[r2SCAN+rVV10] Cs3S3Sb (221) (P2_13): surface energy = 0.31 J m⁻²
[r²SCAN] Ca5Hg3 (I4/mcm): volume = 30.7 Å³ per atom; vs observed: volume = 30.81 Å³/atom (diffraction)
[r²SCAN] O8TcTi3 (C222): ΔHf = -2.86 eV atom⁻¹
[r2SCAN+rVV10 with HSE06 band edges] S3SeZr2 (C2/m), Al replacing Zr (Al(Zr)), 4i site, fractional coordinates 0.25, 0, 0.12, growth regime where this defect forms most readily (remark: further charges may be stable): E_form at the VBM (q = +1) = 2.04 eV, E_form at the VBM (q = 0) = 1.59 eV, E_form at the VBM (q = -1) = 1.76 eV
[r2SCAN with HSE06 band edges] BFMg2O3 (Pnma), F on the O site (F(O)), Wyckoff position 4c at (0.03, 0.25, 0.86): emission FWHM at room temperature for hole capture in charge state -1 = 1.14 eV
[r²SCAN] InO8P2Y (I-4m2), T = 600 K: phonon thermal conductivity in the a direction inside one 100 nm grain = 2.8 W/m-K, lattice contribution to the thermal conductivity along b within one grain of size 100 nm = 2.8 W/m-K, κL ∥ c (within one 100 nm grain) = 3.7 W/m-K
[r2SCAN+U] In2O7V2 (Cm): average QTAIM charge of In = 2.01 e, average QTAIM charge of V = 2.17 e, average QTAIM charge of O = -1.19 e
[r²SCAN] Mo3Ta3W2 (Imm2): maximum first-shell bond length around tungsten = 3.205 angstrom
[r²SCAN] MoTa2W5 (Pbam): D(EF) = 0.36 per eV per atom
[r2SCAN shifted to the HSE06 gap] RbTlIrF6 (P-31c): computed onset–gap separation (E_onset − E_gap) = 0.04 eV, direct absorption edge (α = 10 μm⁻¹) = 3.24 eV, α_dir(589 nm) = 0.00 per μm, ideal solar cell efficiency for a 0.5 μm thick absorber with direct absorption only = 6.9 %
[HISS] MoNbW4 (C2/m), ε_[010] = +3%, uniaxial: computed Eg = 0.00 eV
[r²SCAN] Si4Y3 (Cmcm): nearest-neighbour Si–Si distance = 2.44 angstrom, shortest Y–Si bond length = 2.92 angstrom